Calculated properties

Compound, Space group, Case, Functional, Remark, Result, expt.
Te₃SeO₈, P1̄, substitutional Ni impurity at the Te site (NiTe), "r²SCAN+rVV10, against HSE06's band edges", -, depth ΔE of the deepest defect level from the closer of E_c and E_v 1.25 eV, -
amorphous La71Ti15Y14 oxide, -, -, r²SCAN+rVV10, a learned potential made the glass, electronic dielectric constant ε_el 4.28; static dielectric constant 24.9, -
Cr(BF₄)Cl, C2/m, -, r²SCAN+U+rVV10, -, splitting between the top valence band and the next same-spin band 0.37 eV, -
P3̄m1 Ge₂Sb₂Te₅(0001) grown on P4/nmm CaHBr(001), -, -, r²SCAN+rVV10, -, interfacial work of separation 0.22 J m⁻²; shortest nearest-neighbor distance across the interface 3.80 Å; interface dipole (ID) 0.04 eV, -
Hf2ZrIr9, P4/mmm, "Ta substituting for Hf, 1 in 4", vdW-DF-C09, -, average DOS within approximately ±0.4 eV of the Fermi level 0.681 states/eV per atom, -
Zn₂GaBiO₆, R3, -, SevenNet-0 (machine-learned potential), -, softest optical mode frequency at q = 0 (negative if unstable) 89.42 cm-1, -
tetragonal CsPb₂Br₅, -, on the r2SCAN+rVV10 structure, QSGW with the vertex, -, calculated band gap E_g 5.46 eV, "optical gap = 3.8 eV (powder, diffuse reflectance onset)"
CaYAu₃, Cmcm, -, r2SCAN meta-GGA, -, density of states at the Fermi level with spin-orbit coupling 0.64 per eV per atom, -